DFT results

G0W0 and the Bethe-Salpeter equation, for the lowest exciton, which may be dark or indirect run on vacancy-ordered double perovskite cesium hexabromotellurate, on the r2SCAN+rVV10 structure (remark: estimated for the indirect exciton, with the direct one at 3.27 eV) finished: calculated optical gap = 2.95 eV [measured: optical gap 1.9 eV (powder, absorption edge)]
HSE06 hybrid DFT run on C₄H₈K₂N₄NiO₁₀ (space group P2₁/c), (011)-oriented surface, top layer 2 H, then H, from the bulk band edges finished: surface electron affinity = 1.46 eV
r²SCAN with HSE06 band edges run on lithium metagermanate (space group Cmc2₁), Mg_Li center, in the growth that favours it most finished: formation energy with Fermi level at valence band top (charge +1) = -3.16 eV, formation energy with Fermi level at valence band top (charge -1) = 6.45 eV
r2SCAN meta-GGA run on PuNpLi₂N₄ (space group I4̄m2) finished: other spins edge below the valence band top = 0.81 eV, other spins edge above the conduction band bottom = 0.92 eV
r2SCAN meta-GGA run on SnHfAl₁₅La₁₅O₄₈ (space group R3), (112̄0)-oriented surface finished: surface energy = 1.51 J/m2
r2SCAN meta-GGA run on Bi₂LaLi₂Ag (space group P3̄m1), on the lattice of NaLi2LaBi2 finished: calculated smallest direct gap = 0.834 eV
r²SCAN+rVV10 run on Hg2SnF6 (space group P-1) finished: energy above hull = 0.0 meV/atom, cohesive energy = 3.30 eV/atom, density = 7.33 g/cm³, formation energy with spin-orbit coupling = -2.141 eV/atom
r2SCAN meta-GGA run on monoclinic zirconium oxide (space group P2₁/c), Mg_Zr–V_O finished: metastable transition level above valence band (+1/0) = 0.13 eV
r²SCAN+SOC run on Ga₂La₅ (space group Ibam), (110)-oriented surface, 14.0 Å film finished: density of states within about 0.2 eV of the Fermi level = 1.087 states/eV per atom
HSE06 hybrid DFT run on ZnBeSb₄ (space group P4₁) finished: calculated band gap = 1.15 eV
r²SCAN+rVV10 run on Nb₅N₆(0001)/BaAl₂O₄(0001) finished: shortest distance across = 2.12 Å, interface dipole = 1.48 eV
PBEsol+SOC run on Al₂Au₂Sr (space group P4/nmm) finished: phonon energy below which half of the resistivity at 77 K lies = 5.9 meV
HSE06 hybrid DFT run on tungsten(IV) oxide (space group I4/m) finished: formation energy = -1.69 eV/atom [measured: WO2 (P21/c): formation enthalpy -2.03 eV/atom]
DFT (PBEsol) run on perovskite potassium trifluoronickelate (space group Pm3̄m) finished: formation energy = -2.18 eV/atom
r²SCAN+rVV10 run on amorphous silicon calcium oxynitride (Ca/(Si+Ca) = 0.25, N/(N+O) = 0.18) (remark: a learned potential made the glass) finished: Cahill-Pohl minimum thermal conductivity at 300 K = 1.1 W/(m K), Cahill-Pohl minimum thermal conductivity at high temperature = 1.3 W/(m K), longitudinal speed of sound = 6.20 km/s, transverse speed of sound = 3.47 km/s
rVV10 run on TlGaSSe (space group C2/m), +3% uniaxial strain along [100] finished: energy relative to the unstrained cell = 2.588 meV/atom, uniaxial stress, positive in tension = 1.083 GPa